Calculated properties

| formula | space group | case | theory | remark | result | measured |
|---|---|---|---|---|---|---|
| spinel MnCr2S4 | Fd-3m | - | r2SCAN+D4 | - | E_form -1.15 eV per atom | - |
| EuPd3S4 | Pm-3n, #223 | - | r²SCAN | metallic, and in good metals electrons carry most of the heat | Pugh ratio (K/G) 2.82; longitudinal wave speed cL 4.87 km/s; transverse wave speed cT 2.39 km/s; average speed of sound 2.68 km/s; θ_Debye 300 K; κL,min 0.76 W m-1 K-1 | - |
| BaPdSe2 | Cmcm | - | r2SCAN+rVV10 | - | splitting of the top two valence bands 0.22 eV | - |
| Mg2Pd2Sn | Immm, #71 | - | r²SCAN | - | product of resistivity and electron mean free path along the least favourable axis 20.1 ×10⁻¹⁶ Ω m² | - |
| Y2Cu2O5 | Pnma, #62 | at 600 K | r²SCAN | - | Λ_median of heat-carrying phonons 35 nm; median vg of heat-carrying phonons 2.9 km/s; median lifetime of heat-carrying phonons 12 ps | - |
| Li6S2Se | I4/mmm | - | PET-OMAD-S+D3(BJ) (machine-learned potential) | - | E_form -1.41 eV per atom | - |
| WTaGeSi3 | Amm2 | - | TM | doubtful: it includes the strain energy of another functional's geometry | E_form -0.46 eV per atom | - |
| double perovskite LiLa2NbO6 | - | - | r²SCAN | - | principal EFG component Vzz at the Li site -0.042 ×10²¹ V/m²; lithium electric field gradient (EFG) asymmetry parameter 0.39; magnitude of the Li quadrupole coupling constant 0.041 MHz; max. NQR freq. (Li) 0.021 MHz; principal EFG component Vzz at the La site -11.4 ×10²¹ V/m²; lanthanum electric field gradient (EFG) asymmetry parameter 0.28 | - |
| Ir3Zn2Si | Cmmm, #65 | - | r²SCAN | - | bare intraband plasma frequency ħω_p 5.97 eV; lowest of the three principal unscreened plasma energies 5.83 eV; first (lowest) plasmon energy 20.84 eV; solar absorptance of an opaque sample 45 %; light transmittance τv of a 10 nm layer 30 %; hyperbolic bandwidth 0.00 eV | - |
| ordered RbCd0.5Zn0.5F3 | Fm-3m, #225 | - | optB88-vdW | doubtful: the differences between the cells may be largely numerical noise or rounding | polycrystalline shear modulus in the Voigt-Reuss-Hill approximation 36.54 GPa; VRH Young's modulus 94.42 GPa; elastic tensor component C11 134.6 GPa; elastic tensor component C12 46.22 GPa; elastic tensor component C44 32.18 GPa | - |
| V (110)/Al2O3 (11−20) (corundum structure) interface | - | - | r2SCAN+rVV10 | this method failed a lab check: a work of adhesion's change between two substrates | interfacial cleavage energy 2.59 J/m^2; min(W_sep, 2γ_metal) 2.59 J/m^2; angle of contact 96 degrees | - |
| Y5SiBi4 | I4/m, #87 | - | r2SCAN+rVV10 | - | intraband plasma frequency 2.98 eV; r.m.s. Fermi speed 6.34 ×10⁵ m/s; ρλ 36.9 ×10⁻¹⁶ Ω m²; lowest Drude plasma frequency 2.97 eV; maximum plasma frequency 3.00 eV; ρ × λ (best axis) 36.5 ×10⁻¹⁶ Ω m² | - |
| ZrTi4Ru | C2/m | - | r²SCAN | - | bulk modulus B0 132 GPa | - |
| Hg2BeTe3 | Cmc2_1, #36 | antisite tellurium on the mercury sublattice (Te_Hg) | r2SCAN+rVV10 with HSE06 band edges | further charges may be stable | trap level Et − Ev (2+/+) 0.07 eV; trap depth Ec − Et (2+/+) 1.15 eV; trap level Et − Ev (+/0) 0.17 eV; trap depth Ec − Et (+/0) 1.05 eV; trap level Et − Ev (0/2-) 0.90 eV; trap depth Ec − Et (0/2-) 0.32 eV | - |
| high-temperature La2WO6 | - | oxygen self-interstitial (O_i), in the growth that favours it most | r2SCAN with HSE06 band edges | further charges may be stable | defect formation energy at the valence band maximum (q = -2) 5.77 eV | - |
| CsCl-type ScCu | - | - | r²SCAN | - | cell volume per atom 16.9 Å^3/atom | volume 17.26 Å³/atom (diffraction) |
| monoclinic Li3BN2 | - | interstitial hydrogen (H_i) | HSE06 | - | trap level Et − Ev (+/-) 2.68 eV; trap depth Ec − Et (+/-) 2.02 eV | - |
| La2BiTaO7 | Cmcm, #63 | - | HSE06 | - | theoretical minimum direct band gap 3.79 eV | - |
| Li2BiWO6 | R3, #146 | - | r²SCAN | - | total DOS at the Fermi energy calculated with SOC 0.22 per eV per atom | - |
| Rb3Mg2CdCl9 | P-3m1, #164 | - | r2SCAN+rVV10 | - | hull distance 10 meV/atom; energy of cohesion 3.42 eV per atom; calculated density 3.18 g/cc | - |
| Dy4RhCd | F-43m, #216 | - | r²SCAN | - | 400–700 nm absorption cross section per volume of a sphere in water in the small-particle limit 15 μm²/μm³; 700–1350 nm absorption cross section per volume of a sphere in water in the small-particle limit 5.8 μm²/μm³ | - |
| Sc2C | P-3m1 | +0.5% biaxial strain in the (0001) plane | PET-OMat-S (machine-learned potential) | - | ΔE vs. the undeformed cell 0.612 meV/atom; mean biaxial stress (tension positive) 1.096 GPa | - |
| CuGa3As2Se2 | P-4m2, #115 | nitrogen substitutional on selenium (N_Se) | r2SCAN with HSE06 band edges | - | trap level Et − Ev (0/-) 0.14 eV; trap depth Ec − Et (0/-) 0.83 eV | - |
| K3NaZn2Sn2 | Pm | - | HSE06 | - | theoretical minimum direct band gap 0.82 eV; theoretical energy gap including spin-orbit interaction 0.46 eV; theoretical lowest direct bandgap including spin-orbit interaction 0.82 eV | - |